Calculations on Mn5Ni (Pmmm) with MEAM (force field) (remark: without LO-TO splitting) yield a maximum zone-center phonon frequency (no LO-TO splitting) of 248 cm-1.
With r2SCAN+U, we obtain for MgV4O10 (P-1) (remark: without LO-TO splitting) a maximum zone-center phonon frequency (no LO-TO splitting) of 1001 cm-1.
With rVV10, we obtain for InSiTe3 (C2/m) (remark: without LO-TO splitting) a maximum zone-center phonon frequency (no LO-TO splitting) of 448 cm-1.
Calculations on ZrNi2P2 (I4/mmm) with BEEF-vdW (remark: without LO-TO splitting) yield a maximum zone-center phonon frequency (no LO-TO splitting) of 429 cm-1.
With GGA-PBEsol, we obtain for CrB-type YSi (remark: without LO-TO splitting) a maximum zone-center phonon frequency (no LO-TO splitting) of 350 cm-1.
Calculations on Ba3Ti2O7 (Fmm2) (-0.75% uniaxial strain along [010]) with r²SCAN (remark: without LO-TO splitting) yield a maximum zone-center phonon frequency (no LO-TO splitting) of 630 cm-1.
With r²SCAN, we obtain for Cs2RbAsF6 (Fm-3m) (+1.6% uniaxial strain along [110], other dimensions held) (remark: without LO-TO splitting) a maximum zone-center phonon frequency (no LO-TO splitting) of 473 cm-1.
With GGA-PBEsol, we obtain for MgAgZn2 (I-4m2) (remark: without LO-TO splitting) a maximum zone-center phonon frequency (no LO-TO splitting) of 260 cm-1.
Calculations on K2YO6I (Fm-3m) (+3% biaxial strain in the (001) plane, other dimensions held) with rVV10 (remark: without LO-TO splitting) yield a maximum zone-center phonon frequency (no LO-TO splitting) of 692 cm-1.
Calculations on β-Nb3Br8 with rev-vdW-DF2 (remark: without LO-TO splitting) yield a maximum zone-center phonon frequency (no LO-TO splitting) of 303 cm-1. In experiments on Nb3Br8 (R-3m), the highest zone-centre phonon is 310 cm⁻¹ (300 K, polarized Raman scattering).
Calculations on TaNiCu4 (F-43m) (on the lattice of TaPtCu4) with EAM (force field) (remark: without LO-TO splitting) yield a maximum zone-center phonon frequency (no LO-TO splitting) of 408 cm-1.
With HSE, we obtain for Zr2RuHg (P4/mmm) (remark: without LO-TO splitting) a maximum zone-center phonon frequency (no LO-TO splitting) of 229 cm-1.
With r²SCAN, we obtain for BiTiSbO6 (P312) (remark: without LO-TO splitting) a maximum zone-center phonon frequency (no LO-TO splitting) of 666 cm-1.
Calculations on CdSiBi2 (I-42d) (-2% uniaxial strain along [100]) with DFT-LDA (remark: without LO-TO splitting) yield a maximum zone-center phonon frequency (no LO-TO splitting) of 307 cm-1.
Calculations on Ba4PaRu3O12 (Cm) with r²SCAN (remark: has imaginary modes; without LO-TO splitting) yield a maximum zone-center phonon frequency (no LO-TO splitting) of 776 cm-1.
Calculations on RbYS2 (R-3m) (+1.2% shear strain between [11-20] and [0001]) with GGA-PBEsol (remark: without LO-TO splitting) yield a maximum zone-center phonon frequency (no LO-TO splitting) of 269 cm-1.